DFT results

Within DFT (r2SCAN), TiFe5Si2 (P4/mmm) (remark: the magnetic order is undecided) is found to have a largest atom-resolved magnetic moment of 2.86 μ_B, a magnetization of 0.54 T, an absolute spin polarisation at the Fermi level of 75 % and an E(lowest non-FM order) − E(FM) of -1 meV per magnetic atom. Ni4FeO5 (C2/m) was studied in r2SCAN+U, where its largest atom-resolved magnetic moment equals 3.42 μ_B, its magnetization equals 0.00 T and its E(lowest non-FM order) − E(FM) equals -96 meV per magnetic atom. Within DFT (r2SCAN), Ca4MnTe5 (R-3m) is found to have a largest atom-resolved magnetic moment of 4.56 μ_B, a magnetization of 0.00 T and an E(lowest non-FM order) − E(FM) of -1 meV per magnetic atom. La2ReO6 (P21/c) was studied in DFT (r2SCAN) (remark: the magnetic order is undecided), where its largest atom-resolved magnetic moment equals 0.39 μ_B, its magnetization equals 0.09 T and its E(lowest non-FM order) − E(FM) equals 0.0 meV per magnetic atom. RaMnO2 (C2/c) was studied in r2SCAN+U, where its largest atom-resolved magnetic moment equals 3.70 μ_B, its magnetization equals 0.00 T and its E(lowest non-FM order) − E(FM) equals -101 meV per magnetic atom. Li2Fe2(PO4)(P2O7) (P1) was studied in r2SCAN+U, where its largest atom-resolved magnetic moment equals 4.01 μ_B, its magnetization equals 0.00 T and its E(lowest non-FM order) − E(FM) equals -6 meV per magnetic atom. Within DFT (r2SCAN), LiCu5O8 (I-4m2) is found to have a largest atom-resolved magnetic moment of 0.89 μ_B, a magnetization of 0.00 T and an absolute spin polarisation at the Fermi level of 0.0 %. Within DFT (PBE), TbCr2Si2 (I4/mmm) (remark: 4f moments left out) is found to have a largest atom-resolved magnetic moment of 1.97 μ_B, a magnetization of 0.00 T, an absolute spin polarisation at the Fermi level of 0.0 % and an E(lowest non-FM order) − E(FM) of -160 meV per magnetic atom. Ac2NiO4 (I4/mmm) was studied in r2SCAN+U+rVV10, where its largest atom-resolved magnetic moment equals 1.61 μ_B, its magnetization equals 0.00 T and its E(lowest non-FM order) − E(FM) equals -128 meV per magnetic atom. Sr2Co2O5 (Pmc21) was studied in r2SCAN+U+rVV10, where its largest atom-resolved magnetic moment equals 2.83 μ_B, its magnetization equals 0.00 T and its E(lowest non-FM order) − E(FM) equals -172 meV per magnetic atom. When SrCoO2.5 (Ima2) is measured, the ordered moment is 3.12 μB (for Co, give or take 0.13, the larger of two, on the octahedral site, at 10 K, by neutron diffraction, on a powder). Within DFT (r2SCAN), LiMoCrAl5 (P4/mmm) is found to have a largest atom-resolved magnetic moment of 2.87 μ_B, a magnetization of 0.00 T, an absolute spin polarisation at the Fermi level of 0.0 % and an E(lowest non-FM order) − E(FM) of -24.2 meV per magnetic atom. Within r2SCAN+U, Li2CoCrO4 (R-3m) is found to have a largest atom-resolved magnetic moment of 2.38 μ_B, a magnetization of 0.00 T and an E(lowest non-FM order) − E(FM) of -105 meV per magnetic atom. Ni2O3 (R-3c) was studied in DFT (PBE), where its largest atom-resolved magnetic moment equals 0.66 μ_B, its magnetization equals 0.00 T, its absolute spin polarisation at the Fermi level equals 0.0 % and its E(lowest non-FM order) − E(FM) equals -24 meV per magnetic atom. Within DFT (r2SCAN), Sr2Ir3Cu7 (P6/mmm) (remark: the magnetic order is undecided) is found to have a largest atom-resolved magnetic moment of 0.47 μ_B, a magnetization of 0.00 T, an absolute spin polarisation at the Fermi level of 0.0 % and an E(lowest non-FM order) − E(FM) of -0.9 meV per magnetic atom. Within r2SCAN+U+rVV10, MnReBr6 (P-31m) is found to have a largest atom-resolved magnetic moment of 4.48 μ_B, a magnetization of 0.00 T and an E(lowest non-FM order) − E(FM) of -82.9 meV per magnetic atom. Within DFT (r2SCAN), AgClF (Cmmm) (remark: the magnetic order is undecided) is found to have a largest atom-resolved magnetic moment of 0.45 μ_B, a magnetization of 0.17 T, an absolute spin polarisation at the Fermi level of 6 % and an E(lowest non-FM order) − E(FM) of 1 meV per magnetic atom. Within r2SCAN+U, Mg2NiFeO4 (Imma) is found to have a largest atom-resolved magnetic moment of 3.46 μ_B, a magnetization of 0.92 T and an E(lowest non-FM order) − E(FM) of 2 meV per magnetic atom. CsCrCl2F (I4/mcm) was studied in r2SCAN+rVV10, where its largest atom-resolved magnetic moment equals 3.07 μ_B, its magnetization equals 0.00 T and its E(lowest non-FM order) − E(FM) equals -17.8 meV per magnetic atom. LiGdO2 (R-3m) was studied in DFT (r2SCAN), where its largest atom-resolved magnetic moment equals 6.82 μ_B, its magnetization equals 0.00 T and its E(lowest non-FM order) − E(FM) equals -4 meV per magnetic atom. TcOCl2·2H2O (C2/m) was studied in r2SCAN+rVV10 (remark: the magnetic order is undecided), where its largest atom-resolved magnetic moment equals 0.25 μ_B, its magnetization equals 0.04 T, its absolute spin polarisation at the Fermi level equals 6 % and its E(lowest non-FM order) − E(FM) equals 3 meV per magnetic atom. Fr5Cu4O9 (Immm) was studied in DFT (r2SCAN), where its largest atom-resolved magnetic moment equals 0.88 μ_B, its magnetization equals 0.00 T and its E(lowest non-FM order) − E(FM) equals -67 meV per magnetic atom. CrNiAs (P-62m) was studied in DFT (r2SCAN), where its largest atom-resolved magnetic moment equals 3.19 μ_B, its magnetization equals 0.91 T, its absolute spin polarisation at the Fermi level equals 17 % and its E(lowest non-FM order) − E(FM) equals 78 meV per magnetic atom. Experiment gives CrNiAs (P-62m) an ordered moment of 1.25 μB (powder, for Cr, neutron diffraction) and a saturation moment per atom of 0.3713 μB (powder, 4.2 K, SQUID magnetometry). Within hybrid DFT (HSE06), Co3MnF12 (P-1) is found to have a largest atom-resolved magnetic moment of 3.16 μ_B, a magnetization of 0.34 T and an E(lowest non-FM order) − E(FM) of -57 meV per magnetic atom. GdNi2RhB (P4/mmm) was studied in DFT (r2SCAN), where its largest atom-resolved magnetic moment equals 7.01 μ_B, its magnetization equals 1.27 T, its absolute spin polarisation at the Fermi level equals 35 % and its E(lowest non-FM order) − E(FM) equals 3 meV per magnetic atom. Within DFT (r2SCAN), NaReO(PO4) (C2/c) is found to have a largest atom-resolved magnetic moment of 1.12 μ_B, a magnetization of 0.00 T and an E(lowest non-FM order) − E(FM) of -290 meV per magnetic atom. Within r2SCAN+rVV10, Ti2Cl (R-3m) (remark: the magnetic order is undecided) is found to have a largest atom-resolved magnetic moment of 0.17 μ_B, a magnetization of 0.05 T, an absolute spin polarisation at the Fermi level of 34 % and an E(lowest non-FM order) − E(FM) of 3 meV per magnetic atom. Within DFT (r2SCAN), Sr2MnOsO6 (I-4) (remark: the magnetic order is undecided) is found to have a largest atom-resolved magnetic moment of 3.35 μ_B, a magnetization of 0.39 T and an absolute spin polarisation at the Fermi level of 100 %. Within DFT (PBE), MgV11H8 (P4/mmm) is found to have a largest atom-resolved magnetic moment of 0.67 μ_B, a magnetization of 0.00 T, an absolute spin polarisation at the Fermi level of 0.0 % and an E(lowest non-FM order) − E(FM) of -10 meV per magnetic atom. LiMnO2 (I41/amd) was studied in r2SCAN+U, where its largest atom-resolved magnetic moment equals 3.45 μ_B, its magnetization equals 0.00 T, its absolute spin polarisation at the Fermi level equals 0.0 % and its E(lowest non-FM order) − E(FM) equals -10 meV per magnetic atom. As measured, LiMnO2 (Pmmn) has an ordered moment of 3.69 μB (for Mn, at 11 K, by neutron diffraction, on a powder). Within r2SCAN+U, Cs3VBr2Cl3 (Cmcm) is found to have a largest atom-resolved magnetic moment of 2.42 μ_B, a magnetization of 0.00 T and an E(lowest non-FM order) − E(FM) of -122 meV per magnetic atom. Within r2SCAN+U, NiB2O4 (P6122) (remark: the magnetic order is undecided) is found to have a largest atom-resolved magnetic moment of 1.72 μ_B and a magnetization of 0.42 T. Within DFT (r2SCAN), KNiPo2 (R-3m) is found to have a largest atom-resolved magnetic moment of 0.91 μ_B, a magnetization of 0.00 T, an absolute spin polarisation at the Fermi level of 0.0 % and an E(lowest non-FM order) − E(FM) of -4 meV per magnetic atom.